Computed values

crystal & symmetry & case & functional & remark & result & experimental value \\
\hline
Zr2TiPd4As4 & Pm & electrons & HSE06 + SOC & - & S at carrier concentration 1e+18 cm⁻³ and T = 300 K -2 μV K⁻¹; S at carrier concentration 1e+19 cm⁻³ and T = 300 K -2 μV K⁻¹; S at carrier concentration 1e+20 cm⁻³ and T = 300 K -3 μV K⁻¹; S at carrier concentration 1e+21 cm⁻³ and T = 300 K -15 μV K⁻¹ & - \\
rock-salt GaN & - & (110)-plane biaxial strain: +4.5% & PBEsol & - & lowest zone-center optical phonon frequency (negative if imaginary) -153.1 cm-1 & - \\
Zr5Hf4 & I4/mmm & - & r²SCAN & - & worst-axis ρ0λ 8.78 ×10⁻¹⁶ Ω m² & - \\
ZnMnAl4Se8 & C2 & at 600 K & r²SCAN & - & 50% thermal conductivity accumulation frequency 39 cm-1; 90% thermal conductivity accumulation frequency 82 cm-1 & - \\
GeTe (110) [Fm-3m]/CuInS2 (101) [I-42d] heterojunction & - & - & r²SCAN+rVV10 with HSE06 band edges & - & band offset VBM(GeTe) − VBM(CuInS2) 0.75 eV; band offset CBM(GeTe) − CBM(CuInS2) -0.15 eV & - \\
PuPdRbS3 & P2_1/m & - & r²SCAN+rVV10 & - & DOS at the Fermi level (SOC included) 0.27 per eV per atom & - \\
rutile TiO2 & - & Ga(Ti)–Mg(Ti) center & r²SCAN & sensitive to the host's soft mode; Ga_Ti–Mg_Ti(0) may not be converged & metastable trap level Et − Ev (0/−) -0.21 eV & - \\
YTm2Na3O6 & C2/m & - & r²SCAN & - & formation energy -3.11 eV per atom & - \\
Ca6IrAg5 & Cmmm & - & r²SCAN & - & real part of the dielectric function at 633 nm -7.6; imaginary part of the relative permittivity at 633 nm 9.3 & - \\
CrSBr & Pmmn & at the lattice parameters of CrSCl & rev-vdW-DF2 & - & total magnetic moment per atom 1.00 μB per atom & unstrained CrSBr (orthorhombic layered van der Waals, Pmmn): saturation moment per atom = 0.9167 μB (single crystal, in a saturating field, magnetization) \\
Cd2SnSiAs4 & I-4 & Cd vacancy, site 2c at 0 0.5 0.25 & r²SCAN+rVV10 with HSE06 band edges & further charges may be stable & zero-phonon line for electron capture in charge state +2 0.60 eV; dFC (electron capture, initial charge state +2) 0.29 eV; average phonon energy for electron capture in charge state +2 15 meV; Huang–Rhys factor (lower bound) for electron capture in the +2 charge state 19.6; classical barrier for nonradiative electron capture in the +2 charge state 0.08 eV; peak photon energy emitted if electron capture by the +2 charge state is radiative 0.30 eV & - \\
Zn8TeSe7 & P-4m2 & - & r²SCAN & - & formation energy -0.81 eV per atom & - \\
RbHoO2 & R-3m & - & r²SCAN & - & percentage lattice strain Δa/a at 1% volume dilatation 0.29; axial strain εc (%) at a volume strain of 1% 0.42 & - \\
ZrSi2 (021) [Cmcm] on a Pb2O3 (10-1) [P2_1/c] substrate & - & - & r²SCAN+rVV10 & - & shortest nearest-neighbor distance across the interface 1.60 Å; interface dipole potential 0.25 eV & - \\
AgCu3Ca2P4 & P-4m2 & - & r²SCAN & - & CIELAB lightness L* 65; redness (a*) -1; b* -4; CIELAB chroma C* 4 & - \\
CrAlPtSe4 & P-3m1 & - & r²SCAN+rVV10 & - & density ρ 6.46 g cm⁻³; energy relative to the most stable decomposition products 72 meV per atom; cohesive energy 4.21 eV per atom; DOS at the Fermi level 0.17 per eV per atom & - \\
GaBP2 & P-4m2 & - & PBEsol & - & formation energy -0.21 eV per atom & - \\
PtCa3 & Cmcm & - & r²SCAN+rVV10 & - & spectral reflectance R(λ) at 450 nm 49 %; spectral reflectance R(λ) at 550 nm 62 %; spectral reflectance R(λ) at 633 nm 65 %; spectral reflectance R(λ) at 650 nm 66 % & - \\
NiCs2F5 & P4/mmm & - & r²SCAN+U & - & electron effective mass for density of states calculations 16 m_e; conduction band effective density of states Nc at 300 K 1.6e+21 cm⁻³; energy distance to the next-lowest conduction band with the same spin orientation 1.47 eV; effective hole mass 1.9 m_e; effective hole mass for density of states calculations 10 m_e; effective valence band density of states (300 K) 8e+20 cm⁻³ & - \\
Ca2SiB2O7 & P-42_1m & N(O), 8f (0.08, 0.18, 0.81) & r²SCAN with HSE06 band edges & - & trap depth Ec − Et (2+/+) 7.10 eV; trap level Et − Ev (+/0) 1.11 eV; trap depth Ec − Et (+/0) 6.61 eV; trap level Et − Ev (0/−) 2.59 eV; trap depth Ec − Et (0/−) 5.13 eV & - \\
Mg2P2Se6 & R-3 & Br(Se) & r²SCAN+rVV10 with HSE06 band edges & - & unpaired-spin count for q = +1 0.00; unpaired-spin count for q = 0 1; unpaired-spin count for q = -1 0.00 & - \\
RhLa3Si3 & C2/m & - & r²SCAN & - & La 5d PDOS at EF (states/eV/La atom) 0.80; La 4f PDOS at EF (states/eV/La atom) 0.082; Rh 4d PDOS at EF (states/eV/Rh atom) 0.56; Si 3p PDOS at EF (states/eV/Si atom) 0.37 & - \\
GaZr5S8 & C2/m & - & r²SCAN & - & elastic constant C11 90.6 GPa; elastic constant C12 22.8 GPa; elastic constant C13 37.5 GPa; elastic constant C22 127 GPa; elastic constant C23 41.5 GPa; elastic constant C33 72.0 GPa & - \\
PdBaO2 & R-3 & - & G0W0@r²SCAN, before the exciton & - & theoretical Eg (G0W0, no excitonic correction) 3.07 eV & - \\